DFT results

According to r2SCAN+rVV10, Ga2BaSiS6 (space group P1, triclinic) has an average volume per atom of 23 Å^3/atom.
At the a learned potential, on a structure that the potential relaxed and DFT didn't level, the erbium niobium molybdenum carbide ErNb3MoC5 (space group R3m, rhombohedral) shows an equilibrium volume V0 from ML force field relaxation only (no DFT relaxation) of 11.47 Å^3/atom, a MLIP formation energy (MLIP-relaxed structure, no DFT relaxation) of -0.514 eV per atom and a ML-potential decomposition energy (negative if stable, structure relaxed by the potential and not by DFT) of 56 meV/atom.
According to r2SCAN+U, olivine Co2SiO4 has an average volume per atom of 11 Å^3/atom. In experiments on it, the volume is 10.56 Å³/atom (300 K, diffraction).
At the HSE06 level, the scandium bismuth iron oxide Sc2BiFeO6 (space group Cm, monoclinic) shows a computed bandgap of 3.2 eV.